Calculated properties

formula	space group	system	method	result	lab value
AlB2-type titanium diboride	-	[1-100] axis strained uniaxially by -2.4%	DFT-PBEsol	volume 8.2 Å³ per atom	unstrained TiB2 (P6/mmm): volume 8.59 Å³/atom (diffraction)
orthorhombic sodium manganese trifluoride	Pnma	-	r2SCAN+U	shear modulus 29 GPa; Young's modulus 76 GPa	-
tetragonal UBiTe	I4/mmm	-	r2SCAN+rVV10	lead of parallel spins over the best other order -5 meV per magnetic atom	-
orthorhombic HgRb2Te2	Ibam	-	r2SCAN+rVV10	density 4.67 g/cm³; cohesive energy 2.32 eV/atom	-
tetragonal Tl2ICl	P4/mmm	-	r2SCAN+rVV10	hole mass in the heaviest direction 0.65 mₑ; holes' distance to the next band at their edge 0.48 eV; electrons' least distance to the next band, among the states near their edge 0.12 eV; holes' least distance to the next band, among the states near their edge 0.21 eV; mean mass of the heavier carrier 0.56 mₑ	-
rhombohedral ZnCd3S2Se2	R3m	(11-20) slab, film 8.2 angstroms in thickness	DFT-PBEsol	mean distance to the nearest neighbour 2.451 Å; distance between the film's outermost nuclei 7.036 Å; shortest distance between two atoms 2.255 Å	-
triclinic Be3H4F2	P1	-	DFT (r2SCAN)	volume 10.5 Å³ per atom	-
tetragonal AlRu2Mo	P4/mmm	-	SevenNet-0 (machine-learned potential)	elastic constant C44 32.31 GPa; Poisson's ratio (Hill average) 0.432; longitudinal speed of sound in a polycrystal 5.763 km/s; transverse speed of sound in a polycrystal 1.997 km/s; elastic Debye temperature 278.6 K	-